First-principles data

Q: What does HISS give for Mg2PbSeTe2 (space group Cm)?
A: The calculated E_gap is 2.09 eV.

Task: estimate the HSE result for ZrTl2Cl4IBr (space group Cm) (+4.5% biaxial strain in the (001) plane, other dimensions held).
Answer: calculated E_gap 3.52 eV

Q: What does HSE give for ZnHg4SeTe4 (space group I-4m2)?
A: The calculated E_gap is 0.29 eV.

Task: estimate the r²SCAN result for Au3La3SbP2H3 (space group R3).
Answer: calculated E_gap 0.46 eV

Task: estimate the r²SCAN+rVV10 result for YTl3Cl6 (space group C2).
Answer: calculated E_gap 4.05 eV

Task: estimate the HSE result for PtTiSi (space group P-62m).
Answer: calculated E_gap 0.00 eV

Task: estimate the HSE result for Ba2Ni2Si (space group R-3m).
Answer: calculated E_gap 0.00 eV

Q: What does HSE12s give for YGe3 (space group Cmcm) (+2% biaxial strain in the (100) plane)?
A: The calculated E_gap is 0.00 eV.

Q: What does r²SCAN give for PdRu4Sc5 (space group P4/mmm)?
A: The calculated E_gap is 0.00 eV.

Q: What does HSE give for CdAg2SiTe4 (space group I-4)?
A: The calculated E_gap is 1.44 eV.

Q: What does r²SCAN+D4 give for BiSb3Te6 (space group R3m)?
A: The calculated E_gap is 0.45 eV.
In the lab, BiSb3Te6 (alloy, R-3m) shows a band gap of 0.17 eV (FTIR absorption edge).

Q: What does HSE give for MgTlRbF4 (space group I4mm)?
A: The calculated E_gap is 5.35 eV.